Ca5Ag2Sb (I4/mcm) | DFT (r2SCAN) | calculated band-gap energy: 0.00 eV
Sc2FeSi2 (Immm) | hybrid DFT (HSE06) | calculated band-gap energy: 0.00 eV
ZnRh (Pm-3m, no. 221) | DFT (LDA) | calculated band-gap energy: 0.00 eV
ZnHg₂MgTe₄ (11-20) (R3m, no. 160), t_film = 4.5 Å | HLE16 | calculated band-gap energy: 2.36 eV
AlGa₂N₃ (P6₃mc, no. 186) | WC | calculated band-gap energy: 2.59 eV; vs experiment: AlGa2N3 (alloy, P63mc): band gap = 4.09 eV (film, photoluminescence peak)
Al₂GaInSb₄ (Amm2, no. 38) | PBEsol+D3(BJ) (remark: doubtful: the gap is so narrow that the bands may be crossed or inverted) | calculated band-gap energy: 0.12 eV
InCs₂Cl₅ (P4/mmm, no. 123), +1% [100] uniaxial strain, lateral dimensions fixed | hybrid DFT (HSE06) | calculated band-gap energy: 4.40 eV
Sn₂RaCl₆ (C2/m, no. 12) | hybrid DFT (HSE06) | calculated band-gap energy: 3.97 eV
rhombohedral Sb2Te3 (R-3m), +2.25% shear strain between [1-100] and [0001] | SCAN+rVV10 | calculated band-gap energy: 0.00 eV; vs experiment: unstrained Sb2Te3 (R-3m): band gap = 0.28 eV
Tm₅Ho₃N₈ (R-3m, no. 166) | hybrid DFT (HSE06) (remark: 4f levels left out) | calculated band-gap energy: 0.96 eV
Pt₂IrLa₆N (P2₁/c, no. 14) | DFT (r2SCAN) | calculated band-gap energy: 0.00 eV
TlLi₃I₄ (Cmmm, no. 65) | r²SCAN+D3(BJ) | calculated band-gap energy: 2.98 eV